Computed values

r2SCAN meta-GGA gives Ga$_{2}$Hf$_{6}$B [P$\bar{6}$2m] a theoretical energy gap of 0.0 eV.
r2SCAN meta-GGA gives Sc$_{2}$Th [R$\bar{3}$m] an imaginary part of the interband dielectric function at 0.5 eV of 88, an imaginary part of the interband dielectric function at 0.75 eV of 54, an imaginary part of the interband dielectric function at 1 eV of 46, an imaginary part of the interband dielectric function at 1.25 eV of 38, an imaginary part of the interband dielectric function at 1.5 eV of 30 and an imaginary part of the interband dielectric function at 2 eV of 31.
r2SCAN meta-GGA predicts that Ti2NbC [R-3m] has a ρ$_{calc}$ of 5.79 g/cm³.
r2SCAN+rVV10 predicts that interstitial Br in Cd$_{2}$Hg$_{2}$MgTe$_{5}$ [I$\bar{4}$m2] (remark: may include the filling of a band, with the framework broken) has a binding energy of a single interstitial Br atom of -0.69 eV.
r2SCAN meta-GGA gives CaSi2B2O8 [Pnma] (at 300 K) a wavenumber below which modes carry 50% of the heat in a polycrystal with 100 nm grains of 100 1/cm and a wavenumber below which modes carry 90% of the heat in a polycrystal with 100 nm grains of 350 1/cm.
r2SCAN meta-GGA gives Cr$_{2}$Mo [Cmcm] a NN Mo–Cr separation of 2.57 Å.
RPBE predicts that the (101) surface of MgCoSi [Pnma] has a DFT (RPBE) adsorption energy for N* of 0.05 eV.
r2SCAN meta-GGA gives Ir$_{2}$YMg$_{2}$ [I4/mmm] a lowest ω$_{opt}$(Γ) (< 0 if imaginary) of 67.25 1/cm.
r2SCAN+rVV10 predicts that AlGaBaS$_{4}$ [P4/nbm] has a root-mean-square displacement of Ba along one axis at 0 K of 0.042 Å, a root-mean-square displacement of Ga along one axis at 0 K of 0.045 Å, a root-mean-square displacement of Al along one axis at 0 K of 0.052 Å and a root-mean-square displacement of S along one axis at 0 K of 0.054 Å.
r2SCAN meta-GGA predicts that the (13$\bar{1}$) surface plane of MoLaO$_{4}$ [C2/c] has a surface energy σ of 0.8 J/m^2.
PET-OMat-S (machine-learned potential) predicts that Sn$_{2}$CuAuPd$_{4}$ [Pmmm] (-3% biaxial strain in the (001) plane) (remark: without LO-TO splitting) has a highest phonon wavenumber at q = 0 (without LO–TO splitting) of 207 1/cm.
r2SCAN with spin–orbit coupling predicts that free holes in Ba$_{2}$Nb$_{6}$O$_{21}$Te$_{2}$ [C2/m] has a S at carrier concentration 1e+18 cm⁻³ and T = 300 K of 700 uV/K, a S at carrier concentration 1e+19 cm⁻³ and T = 300 K of 502 uV/K, a S at carrier concentration 1e+20 cm⁻³ and T = 300 K of 309 uV/K and a S at carrier concentration 1e+21 cm⁻³ and T = 300 K of 142 uV/K.
r2SCAN meta-GGA predicts that Ag$_{3}$PdHf$_{2}$ [P4mm] has an electron-phonon resistivity at 300 K of 40 μΩ cm.
r2SCAN meta-GGA predicts that NbHf [P4/nmm] has a bare plasma frequency ω$_{pl}$ of 5.75 eV, an RMS Fermi velocity of 4.26 ×10⁵ m/s, an interconnect figure of merit ρλ of 6.70 ×10⁻¹⁶ Ω m², a minimum plasma frequency of 4.25 eV, a maximum plasma frequency of 6.36 eV and a ρ$_{0λ}$ along the best axis of 5.42 ×10⁻¹⁶ Ω m².
r2SCAN meta-GGA gives Mg$_{7}$Ba$_{2}$F$_{18}$ [P$\bar{1}$] a static dielectric constant of 7.
r2SCAN meta-GGA gives Ti3N3F [P4/mmm] an average volume per atom of 10 Å³ per atom.
MACE-MPA-0 (machine-learned potential) gives Al$_{2}$TiSr$_{3}$O$_{9}$ [P$\bar{3}$m1] (+1% biaxial strain in the (0001) plane, other dimensions held) a lowest ω$_{opt}$(Γ) (< 0 if imaginary) of 100.3 1/cm.
DFT (PBEsol) gives Cu$_{3}$NiRuCo$_{2}$ [Amm2] a unit cell dimension a of 3.543 Å, a b of 3.547 Å, a c-axis length of 24.91 Å, a ρ$_{calc}$ of 9.935 g/cm³ and an average nearest-neighbor distance of 2.463 Å.
r2SCAN+rVV10 predicts that C$_{5}$H$_{4}$IN$_{2}$O$_{2}$Rh [P2$_{1}$/c] has an energy above the hull (EAH) of 244 meV atom⁻¹, an E$_{coh}$ per atom of 4.95 eV per atom, a ρ$_{calc}$ of 2.73 g/cm³ and a formation energy per atom including spin-orbit coupling of -0.249 eV per atom.
r2SCAN meta-GGA gives AgRuBaP [P4/nmm] a CIELAB lightness L* of 71, an a* coordinate in CIELAB color space of 2, a CIELAB b* of 9 and a colour coordinate C* (CIELAB) of 9.
r2SCAN+U predicts that PuZnCsCl$_{6}$ [P312] has a Cs 5p orbital occupancy per atom of 6.0, a mean energy of the filled cesium 5p states measured from the valence band edge of -7.51 eV, a Zn 3d orbital occupancy per atom of 10, a mean energy of the filled zinc 3d states measured from the valence band edge of -6.22 eV, a Pu 6d orbital occupancy per atom of 1.7 and a Pu 5f orbital occupancy per atom of 5.2.
rev-vdW-DF2 predicts that ordered In$_{0.2}$Al$_{0.8}$N [Imm2] has a theoretical minimum direct band gap of 2.235 eV. In the lab, In0.2Al0.8N (alloy, P63mc) shows a band gap of 4.44 eV (film, in the basal plane, 300 K, spectroscopic ellipsometry).
r2SCAN with HSE06 band edges predicts that P on the Al site in Al$_{2}$InP$_{3}$ [Cc] (site 4a at 0.0 0.42 1, in the growth that favours it most) has an energy of defect formation with the Fermi level at the gap centre of 1.70 eV.
r2SCAN+DMFT at 600 K gives Co$_{2}$YCaN$_{2}$ [P$\bar{4}$m2] (double counting: following, bands: r2scan, kelvin: 600) a proportion of states on the magnetic ions at the poorer edge of the DMFT band gap, defined as 0 if the gap is absent or set by a broad band of 0.00 %.
r2SCAN meta-GGA gives Co2N [Pnnm] a mean onsite force constant of the cobalt atoms of 163 N/m and a mean onsite force constant of the nitrogen atoms of 210 N/m.
r2SCAN meta-GGA predicts that GaZnTiSc [F$\bar{4}$3m] has a Weiss temperature of -224 K.
r2SCAN+rVV10 predicts that Al$_{5}$Ni$_{2}$Zr [I4/mmm] has a rigidity modulus of 97 GPa and a Young's modulus (Y) of 234 GPa.
r2SCAN+rVV10 predicts that K2N3 [Fdd2] has a CIELAB lightness L* of 59, an a* coordinate in CIELAB color space of -3, a CIELAB b* of 23 and a colour coordinate C* (CIELAB) of 23.
r2SCAN meta-GGA predicts that Na2Au2Si [C2/c] has a C$_{abs}$/V of a small sphere in water (400–700 nm) of 20 μm²/μm³ and a C$_{abs}$/V of a small sphere in water (700–1350 nm) of 8.2 μm²/μm³.
PBEsol with spin–orbit coupling gives Ga$_{6}$PtLa [P4/mmm] an ω$_{p}$ (E ∥ a) of 4.8 eV and a c-axis plasma frequency of 3.4 eV.
r2SCAN meta-GGA predicts that IrNiZr$_{4}$ [I422] has a ΔH$_{f}$ of -0.5 eV per atom.
r2SCAN+rVV10 predicts that SnSrSe$_{2}$ [P4/mmm] has an effective mass of electrons of 0.11 m_e.